Computed values

Calculations on TaVCS₂ (P3m1) with HSE06+D3(BJ) yield a mean atomic volume of 13.8 Å³/atom.
With r²SCAN+rVV10, we obtain for Ca₂Ge₂Sb (P4/mbm) a mean atomic volume of 24.6 Å³/atom.
Calculations on Zr₂HfLu (Cmmm) with r²SCAN yield a mean atomic volume of 24.1 Å³/atom.
With r²SCAN+SOC, we obtain for MgTe (P42/mnm) (+0.5% uniaxial strain along [100]) a mean atomic volume of 35.2 Å³/atom. In experiments on unstrained MgTe (P63mc), the volume is 32.42 Å³/atom (diffraction).